Calculated properties

crystal & symmetry & system & measured & method & remark & result \\
\hline
AlCDy3 & Pm-3m, no. 221 & - & - & r²SCAN & - & scattering efficiency of the most intense Raman band 0 ×10⁻⁹ per cm per sr; total Raman scattering efficiency S 0 ×10⁻⁹ per cm per sr \\
Pr3Tl5(111) surface & Cmcm, no. 63 & Tl termination above Tl and Pr & - & r²SCAN & - & mean in-plane tensile surface stress 0.8 N/m \\
C4H6DyFO6 & C2/m & (11-1) surface, ending in half a plane of H4O2 over H, from the bulk band edges & - & HSE & 4f levels left out & surface electron affinity (EA) 1.39 eV \\
I4_1/amd ZrSiO4 (100)/P-42_1m BaS3 (100) stack & - & - & - & r2SCAN+rVV10 with HSE06 band edges & - & E_v(ZrSiO4) - E_v(BaS3) -3.05 eV; E_c(ZrSiO4) - E_c(BaS3) 0.99 eV \\
I6Li2Se & R-3, no. 148 & - & - & r2SCAN+rVV10 & - & calculated monolayer bandgap E_g 1.96 eV; calculated energy gap of an isolated layer including spin–orbit effects 1.67 eV \\
InLaSe2 & Amm2, no. 38 & valence-band holes & - & HSE06 with spin–orbit coupling & - & (S²σ/τ)_max at room temperature subject to abs(S) ≥ 100 μV/K 3.1 ×10¹⁰ W/(m K² s); (S²σ/τ)_max at T = 600 K subject to abs(S) ≥ 100 μV/K 13 ×10¹⁰ W/(m K² s); (S²σ/τ)_max at T = 900 K subject to abs(S) ≥ 100 μV/K 37 ×10¹⁰ W/(m K² s) \\
AsGaSc4Se2 & P2/m, no. 10 & - & - & r²SCAN & - & bare intraband plasma frequency ħω_p 2.56 eV; minimum unscreened plasma energy over polarizations 2.38 eV; energy of the lowest-lying plasmon 17.47 eV; solar absorptivity of the opaque material 56 %; visible transmittance T_vis at a film thickness of 10 nm 40 %; energy width ΔE of the hyperbolic window 0.00 eV \\
Ir3Lu5 & P6_3/mcm, no. 193 & - & - & r²SCAN & - & enthalpy of formation -0.89 eV atom⁻¹ \\
Ga2In3P4Sb & R3m, no. 160 & - & - & N12 & - & lowest zone-center optical phonon frequency (negative if imaginary) 25.98 cm-1 \\
Au2Cu3Pt & Cmmm, no. 65 & - & - & r²SCAN & - & CIELAB lightness L* 84; CIE 1976 a* coordinate 1; CIELAB b* (+ yellow, − blue) 8; metric chroma C*_ab 8 \\
HgK2Se4Sn & I-42m, no. 121 & - & - & HSE & without LO-TO splitting & highest optical phonon frequency at Γ 244 cm-1 \\
H6Pb2Zn & P2_1/c, no. 14 & - & - & optB88-vdW & - & CBM effective mass 0.38 m_0 \\
KO2Rb & Aem2, no. 39 & (1,1) superlattice & - & r²SCAN & - & enthalpy of formation -1.19 eV atom⁻¹ \\
Fe8Ga & I4/mmm, no. 139 & - & - & r²SCAN & - & enthalpy of formation -0.04 eV atom⁻¹ \\
V2WFe & Fm-3m & - & - & HSE12 & - & calculated energy band gap 0.00 eV \\
GdHg3 & P63/mmc & (11-20) surface & - & GGA-PBEsol & - & E_surf 0.78 J m-2 \\
SnGe5 & Imm2 & - & - & GGA-PBEsol & - & enthalpy of formation 0.02 eV atom⁻¹ \\
chalcopyrite copper aluminium diselenide & I-42d, no. 122 & - & density = 4.7 g/cm³ (chalcopyrite), a = 5.607 Å & r²SCAN & - & density 4.773 g/cm^3; avg. NN distance r_NN 2.408 Å; a-axis lattice constant 5.595 Å; lattice parameter c 11.05 Å; average Al-site bond length (4 nearest neighbors) 2.404 Å \\
Ga3N8Sc5 & R-3m, no. 166 & - & - & GGA-PBEsol & - & CBM effective mass 0.43 m_0 \\
Nd2Ti2O5S2 & I4/mmm & holes & - & HSE & - & thermopower at room temperature for a doping level of 1e+18 cm⁻³ 557 μV K⁻¹; thermopower at room temperature for a doping level of 1e+19 cm⁻³ 359 μV K⁻¹; thermopower at room temperature for a doping level of 1e+20 cm⁻³ 162 μV K⁻¹; thermopower at room temperature for a doping level of 1e+21 cm⁻³ 42 μV K⁻¹ \\
CrTa3 & P4/mmm, no. 123 & - & - & r²SCAN & - & number of electrons in occupied 5d states per Ta atom 4.0; mean energy of the filled tantalum 5d states measured from the Fermi level -1.95 eV; number of electrons in occupied 3d states per Cr atom 5.2; mean energy of the filled chromium 3d states measured from the Fermi level -1.46 eV \\
Li2CuNpS4 & P2/m & - & - & r²SCAN & - & magnetic moment 0.00 μB per atom \\
Cu3Se2TaTe2 & Cmm2, no. 35 & - & - & r2SCAN with spin–orbit coupling & - & undoped electrical conductivity over relaxation time at 900 K 0.0030 ×10¹⁸ per Ω m s \\
Au2RhZn8 & C2/m, no. 12 & - & - & r²SCAN & - & Rh 4d contribution to N(E_F) in states per eV per Rh atom 0.46; Au 5d contribution to N(E_F) in states per eV per Au atom 0.060; Zn 3d contribution to N(E_F) in states per eV per Zn atom 0.007 \\